First-principles data

According to DFT-LDA, Sr3MgIn [Cmcm] has a volume of 35 Å³/atom.
According to GGA-PBEsol, AgCd2InS4 [I-42m] (under 1.5 GPa pressure) has a volume of 24 Å³/atom.
According to HSE06 hybrid DFT, Sr3Ca3HfSn5O18 [P21/m] has a volume of 13 Å³/atom.
At the r2SCAN meta-GGA level, Rb3OF [C2/c] shows a volume of 30 Å³/atom.
At the r2SCAN meta-GGA level, TiMo5Si2 [P-4m2] shows a volume of 15 Å³/atom.
According to r2SCAN meta-GGA, Na2Zn3Cl8 [R-3m] has a volume of 23 Å³/atom.
At the rVV10 level, Ga2AlB2N5 [Imm2] (at 4 GPa) shows a volume of 9 Å³/atom.
At the r2SCAN+rVV10 level, CH6N5NaO3 [C2/c] shows a volume of 9 Å³/atom.
At the HSE12 level, W18O49 [P2/m] (biaxial ε_∥ = +1.5%, (001) plane) shows a volume of 13 Å³/atom. In the lab, unstrained W18O49 (P2/m) shows a volume of 13.13 Å³/atom (diffraction).
At the PET-OMat-S+D3(BJ) (machine-learned potential) level, Hg3STe2 [Cmc21] shows a volume of 32 Å³/atom.
At the rSCAN level, CsKSn2As2 [P3m1] shows a volume of 34 Å³/atom.
According to r2SCAN meta-GGA, TiFeGe [Pnma] has a volume of 14 Å³/atom.
According to r2SCAN+U, Sr2CoPdO6 [P-1] has a volume of 12 Å³/atom.
According to PET-MAD-S 1.6 (machine-learned potential), Zr3TiC2Pb2 [P3m1] has a volume of 18 Å³/atom.
At the r2SCAN meta-GGA level, Sc6As2PSe3 [C2/m] (+2.4% uniaxial strain along [100]) shows a volume of 20 Å³/atom.
At the r2SCAN meta-GGA level, TaNbO4 [C2/m] shows a volume of 12 Å³/atom.